First-principles data

NSnTi₂ (space group P6₃/mmc) was studied in PBEsol+DMFT, where its electronic specific heat coefficient Cel/T equals 9.424 mJ/(mol K²).
Within r2SCAN meta-GGA, CGeTiV (space group P6₃mc) is found to have an energy above the convex hull of 11 meV/atom, a cohesive energy of the solid of 5.92 eV/atom, a D(EF) of 0.43 per eV per atom, a band-structure Sommerfeld coefficient γ_band of 4.04 mJ/(mol K²) and a ρ of 6.10 g/cm3.
CaAg4P2 (space group Cmmm) was studied in r2SCAN meta-GGA, where its energy above the convex hull equals 61 meV/atom, its cohesive energy of the solid equals 3.25 eV/atom, its D(EF) equals 0.25 per eV per atom, its band-structure Sommerfeld coefficient γ_band equals 4.13 mJ/(mol K²) and its ρ equals 6.89 g/cm3.
CaGe2 (space group P63mc) was studied in r2SCAN meta-GGA, where its energy above the convex hull equals 0.0 meV/atom, its cohesive energy of the solid equals 3.84 eV/atom, its D(EF) equals 0.09 per eV per atom, its band-structure Sommerfeld coefficient γ_band equals 0.66 mJ/(mol K²) and its ρ equals 4.38 g/cm3.
Experimentally, Ho2O3 (Ia-3) has a heat capacity of 120 J/(mol K) (298.15 K, evaluated compilation). cubic Ho₂O₃ was studied in r2SCAN meta-GGA, where its isochoric heat capacity CV at T = 50 K equals 18.5 J/(mol K), its isochoric heat capacity CV at T = 100 K equals 44.5 J/(mol K), its isochoric heat capacity CV at T = 200 K equals 82.5 J/(mol K), its isochoric heat capacity CV at T = 298 K equals 101.0 J/(mol K), its isochoric heat capacity CV at T = 600 K equals 118.0 J/(mol K) and its isochoric heat capacity CV at T = 1000 K equals 122.0 J/(mol K).
Within PET-MAD, harmonic, on a structure that the potential relaxed and DFT didn't, Ga₇Ge₂ (space group P1̄) is found to have an ω_upper/ω_lower of the lowest phonon gap (MLIP, 1 if none) of 1, a vibrational zero-point energy calculated with a machine learning force field of 26.6 meV/atom and a MLIP vibrational entropy S_vib at 298 K of 345.6 J/(mol K).
Within PBEsol+DMFT, RhPt5 (space group P4/mmm) (+3% biaxial strain in the (001) plane) is found to have an electronic specific heat coefficient Cel/T of 30.726 mJ/(mol K²).
CsF₅PdRb₂ (space group P4/mbm) was studied in r2SCAN meta-GGA, where its vibrational entropy at 50 K equals 57.6 J/(mol K), its vibrational entropy at 100 K equals 140.4 J/(mol K), its vibrational entropy at 200 K equals 257.4 J/(mol K), its vibrational entropy at 298 K equals 335.7 J/(mol K), its vibrational entropy at 600 K equals 485.1 J/(mol K) and its vibrational entropy at 1000 K equals 597.6 J/(mol K).
Mg₅Pd₄Zn₄ (space group I4/m) was studied in r2SCAN meta-GGA, where its energy above the convex hull equals 72 meV/atom, its cohesive energy of the solid equals 2.84 eV/atom, its D(EF) equals 0.29 per eV per atom, its band-structure Sommerfeld coefficient γ_band equals 9.0 mJ/(mol K²) and its ρ equals 6.19 g/cm3.
DyMnO3 (space group Pnma) was studied in r2SCAN+U, where its isochoric heat capacity CV at T = 50 K equals 14.5 J/(mol K), its isochoric heat capacity CV at T = 100 K equals 39.0 J/(mol K), its isochoric heat capacity CV at T = 200 K equals 78.0 J/(mol K), its isochoric heat capacity CV at T = 298 K equals 98.0 J/(mol K), its isochoric heat capacity CV at T = 600 K equals 117.0 J/(mol K) and its isochoric heat capacity CV at T = 1000 K equals 122.0 J/(mol K).
Within r2SCAN meta-GGA, AlNi₅ (space group Cmmm) is found to have an energy above the convex hull of 17 meV/atom, a cohesive energy of the solid of 4.74 eV/atom, a D(EF) of 0.65 per eV per atom, a band-structure Sommerfeld coefficient γ_band of 9.24 mJ/(mol K²) and a ρ of 8.20 g/cm3.
Ba₈InMg₂ (space group Immm) was studied in r2SCAN meta-GGA, where its energy above the convex hull equals 79 meV/atom, its cohesive energy of the solid equals 2.09 eV/atom, its D(EF) equals 0.70 per eV per atom, its band-structure Sommerfeld coefficient γ_band equals 18.3 mJ/(mol K²) and its ρ equals 3.95 g/cm3.
AlCuNi₂ (space group P4/mmm) was studied in PBEsol+DMFT, where its electronic specific heat coefficient Cel/T equals 2.360 mJ/(mol K²).
Within PBEsol+DMFT, B₂CoFe (space group Pmc2₁) is found to have an electronic specific heat coefficient Cel/T of 17.040 mJ/(mol K²).
AgMgSc₂ (space group P4mm) was studied in r2SCAN meta-GGA, where its energy above the convex hull equals 23 meV/atom, its cohesive energy of the solid equals 3.29 eV/atom, its D(EF) equals 0.31 per eV per atom, its band-structure Sommerfeld coefficient γ_band equals 2.92 mJ/(mol K²) and its ρ equals 4.30 g/cm3.
GaNTaTi (space group P6̄m2) was studied in r2SCAN meta-GGA, where its energy above the convex hull equals 106 meV/atom, its cohesive energy of the solid equals 6.09 eV/atom, its D(EF) equals 0.48 per eV per atom, its band-structure Sommerfeld coefficient γ_band equals 4.52 mJ/(mol K²), its ρ equals 9.76 g/cm3 and its ΔEf with SOC equals -1.026 eV/atom.